Measured properties

## N (β, hP4, P63/mmc, 4 atoms per cell, above 35.6 K)
Measured results
unit cell volume: 93.98 Å³

## SrH4IrO2F6 (P21/c, Z = 4, 296 K, diffraction)
Measured results
unit cell volume: 655.8 Å³

## GdIr2Si2 (I4/mmm, 10 atoms per cell, X-ray diffraction)
Measured results
unit cell volume: 163.7 Å³

## Cr2N (hexagonal close-packed, N superlattice, P-31m, 9 atoms per cell, N-rich end of homogeneity range)
Measured results
unit cell volume: 89.56 Å³

## NdSb (rock salt, Fm-3m, Z = 4)
Measured results
unit cell volume: 254.4 Å³

## LiV2O4 (normal spinel, Fd-3m, Z = 8, powder x-ray diffraction)
Measured results
unit cell volume: 559.7 Å³

## NaNbO3 (cubic perovskite, Pm-3m, 5 atoms per cell)
Measured results
unit cell volume: 61.58 Å³

## LiH4C4IO5 (P21/c, 60 atoms per cell, 295 K, diffraction)
Measured results
unit cell volume: 778.2 Å³

## BaFe4O7 (P63/m, 24 atoms per cell, diffraction)
Measured results
unit cell volume: 318.5 Å³

## Cs2Au2I6 (tetragonal distorted perovskite, I4/mmm, Z = 2, single crystal, 298 K, single-crystal X-ray diffraction)
Measured results
unit cell volume: 829.4 Å³

## Ti3Hg (A15, Pm-3n, Z = 2)
Measured results
unit cell volume: 139.6 Å³

## BaCu2Si2O7 (Pnma, 48 atoms per cell, diffraction)
Measured results
unit cell volume: 622.2 Å³